Computed values

We ran r2SCAN on ScIn$_2$Al$_2$As$_5$ (R3m) and found that its E$_f$ is -0.6 eV/atom. We ran PBEsol on Ti2Au (I4/mmm) and found that its E$_f$ is -0.4 eV/atom. We ran r2SCAN on TaPd$_6$Al (P6$_3$/mmc) and found that its average volume per atom is 15 Å³/atom. When TbIr2Si2 (I4/mmm) is calculated with HSE06, the magnetization M is 1.2 μB/atom. When Ge$_5$SSe$_3$Te (R3m) (-0.5% biaxial strain in the (0001) plane) is calculated with r2SCAN, the average volume per atom is 24 Å³/atom. We ran r2SCAN on Tb$_2$Pd$_2$In (P4/mbm) and found that its electric field gradient (EFG) V$_{zz}$ at palladium nuclei is 12.1 ×10²¹ V/m², its Pd quadrupolar asymmetry parameter η$_Q$ is 0.34, its unsigned quadrupole coupling constant (QCC) of Pd is 193 MHz, its highest zero-field quadrupole resonance frequency of the Pd nuclei is 56.7 MHz, its electric field gradient (EFG) V$_{zz}$ at indium nuclei is 8.55 ×10²¹ V/m² and its In quadrupolar asymmetry parameter η$_Q$ is 0.00. When Ir$_2$ZrGe (Cmcm) is calculated with r2SCAN, the plasma frequency is 3.21 eV, the √⟨v_F²⟩ is 3.19 ×10⁵ m/s, the electrical resistivity times electron MFP is 17.2 ×10⁻¹⁶ Ω m², the minimum unscreened plasma frequency is 2.48 eV, the maximum Drude plasma frequency is 4.24 eV and the resistivity–mean free path product along the best axis is 11.1 ×10⁻¹⁶ Ω m². When In-site Sn (SnIn) in YInF$_6$ (Fm-3m) is calculated with r2SCAN with HSE06 band edges, the ZPL energy for hole capture by the -1 charge state is 6.01 eV, the Franck–Condon shift for hole capture at charge -1 is 2.24 eV, the mean phonon energy of the q → q + 1 hole-capture transition with q = -1 is 50 meV, the Huang–Rhys factor (lower bound) for hole capture in the -1 charge state is 45.1, the classical energy barrier for hole capture by multiphonon emission at charge -1 is 1.59 eV and the peak photon energy emitted if hole capture by the -1 charge state is radiative is 3.77 eV. We ran r2SCAN on Ba6Pt2In (C2/m) and found that its total spin magnetization with SOC is 0.64 μB per formula unit. When C15H12FN3O (P21) is calculated with r2SCAN+rVV10, the distance to the convex hull is 280 meV per atom, the atomisation energy per atom is 5.15 eV/atom and the crystallographic density D$_x$ is 1.49 g/cc. When monazite-type europium phosphate is calculated with r2SCAN, the Eu 5d orbital occupancy per atom is 1.1, the band center ε_5d − E$_{VBM}$ of occupied Eu states is -3.50 eV, the Eu 4f orbital occupancy per atom is 6.2, the band center ε_4f − E$_{VBM}$ of occupied Eu states is -1.01 eV, the P 3p orbital occupancy per atom is 1.0 and the band center ε_3p − E$_{VBM}$ of occupied P states is -5.08 eV. We ran r2SCAN+U on Pb$_2$Cu$_7$(AsO$_4$)$_6$ (P-1) and found that its mean atoms-in-molecules (AIM) charge on Pb is 1.56 e, its mean atoms-in-molecules (AIM) charge on Cu is 1.29 e, its mean atoms-in-molecules (AIM) charge on As is 2.82 e and its mean atoms-in-molecules (AIM) charge on O is -1.21 e. When forsterite (Mg2SiO4) (Pnma) is calculated with HSE06, the theoretical direct band gap is 6.69 eV and the theoretical E$_{gap}$ with SO coupling is 6.69 eV. Experimentally, it has an optical gap of 8.4 eV (optical absorption and reflectivity) and a band gap of 8.4 eV (forsterite, single crystal). We ran r2SCAN+rVV10 with HSE06 band edges on Sn-site Cr (CrSn) in wurtz-kesterite Ag$_2$CdSnS$_4$ and found that its luminescence band width at room temperature for capture of an electron by the defect with charge +1 is 0.23 eV. We ran r2SCAN on tetragonal DyRu₄B₄ (I4₁/acd) and found that its electric field gradient (EFG) V$_{zz}$ at ruthenium nuclei is -5.67 ×10²¹ V/m², its Ru quadrupolar asymmetry parameter η$_Q$ is 0.87, its unsigned quadrupole coupling constant (QCC) of Ru is 63.1 MHz, its highest zero-field quadrupole resonance frequency of the Ru nuclei is 17.0 MHz, its electric field gradient (EFG) V$_{zz}$ at boron nuclei is 0.42 ×10²¹ V/m² and its B quadrupolar asymmetry parameter η$_Q$ is 0.80. We ran PET-OMAD-S (machine-learned potential) on Sc$_2$SnSe$_4$ (C2/m) and found that its incompressibility is 44 GPa. We ran r2SCAN on YTc2Ge2 (I4/mmm) and found that its largest atomic magnetic moment is 1.07 Bohr magnetons, its magnetisation μ$_{0M}$ is 0.33 T, its absolute value of the spin polarization at E$_F$ is 4 % and its energy by which FM order is favored over the best competing order is 11 meV per magnetic atom. We ran r2SCAN on ScZr$_2$Ni$_4$Ge$_4$ (Immm) and found that its E$_f$ is -0.8 eV/atom. When Hf$_4$GaP (P4/mcc) is calculated with r2SCAN+rVV10, the incompressibility is 145 GPa. When AgAu$_3$Ge (C2/c) is calculated with HSE06, the theoretical bandgap is 0.0 eV. When AgCu$_2$F$_4$ (C2/c) is calculated with HSE06, the max. abs. magnetic moment per Cu atom (within atomic spheres) is 0.70 Bohr magnetons. When Y$_5$InSe$_4$ (I4/m) is calculated with PBEsol, the density of states N(E) averaged over approximately E$_F$ ± 0.2 eV is 0.371 states/eV per atom, the modulus of rigidity (Hill average) is 41.54 GPa, the E$_{VRH}$ is 105.4 GPa, the second-order elastic constant C$_{11}$ is 166.8 GPa, the second-order elastic constant C$_{12}$ is 39.95 GPa and the second-order elastic constant C$_{13}$ is 19.01 GPa. We ran r2SCAN on SrPtRhO$_6$ (P312) and found that its distance to the convex hull is 47 meV per atom, its atomisation energy per atom is 4.57 eV/atom, its crystallographic density D$_x$ is 6.37 g/cc and its DFT+SOC formation energy is -1.257 eV/atom. We ran r2SCAN on CaMg3Pd4 (P4/mmm) and found that its plasma frequency is 5.56 eV, its √⟨v_F²⟩ is 7.91 ×10⁵ m/s, its electrical resistivity times electron MFP is 13.5 ×10⁻¹⁶ Ω m², its minimum unscreened plasma frequency is 3.73 eV, its maximum Drude plasma frequency is 6.27 eV and its resistivity–mean free path product along the best axis is 10.7 ×10⁻¹⁶ Ω m². We ran r2SCAN with spin–orbit coupling on YTiBO5 (C2/c) and found that its valence-band spin-splitting energy is 0.00 meV, its valence-band spin-splitting coefficient α is 0.00 eV Å, its magnitude of the conduction-band spin splitting is 0.00 meV and its coefficient α of the linear-in-k spin splitting in the conduction band is 0.00 eV Å. When KNaZnO$_2$ (C2/c) is calculated with r2SCAN, the incompressibility is 62 GPa. We ran r2SCAN+rVV10 on K$_3$TaTeSe$_3$ (R3m) and found that its incompressibility is 18 GPa. When amorphous Sn44In21Ga18Al17 oxide is calculated with r2SCAN with HSE06's shift (remark: a learned potential made the glass), the theoretical Tauc gap is 2.674 eV and the refractive index at 633 nm is 1.974. When silver hexachloroplatinate (R-3) is calculated with r2SCAN+rVV10, the E$_f$ is -0.7 eV/atom. In experiments on Ag2PtCl6 (Fm-3m), the formation enthalpy is -528 kJ/mol (298 K). We ran r2SCAN with hybrid band edges on the a-La$_{0.9}$Sc$_{0.1}$O$_{1.09}$N$_{0.27}$/4H-SiC insulator-semiconductor interface (remark: a learned potential made the glass; this method failed a lab check: barrier for electrons) and found that its conduction band discontinuity (barrier for electrons) is 0.02 eV. When CuTe$_2$Se$_2$ (C2/c) is calculated with r2SCAN+rVV10, the bulk resistivity times mean free path along the axis where the product is largest is 51.1 ×10⁻¹⁶ Ω m². When FeCo$_8$ (I4/mmm) is calculated with LDA, the density of states N(E) averaged over approximately E$_F$ ± 0.2 eV is 1.213 states/eV per atom, the spin polarisation of the electronic states near the Fermi level is -51.23 % and the largest single-site spin moment (m$_{max}$) is 2.414 Bohr magnetons.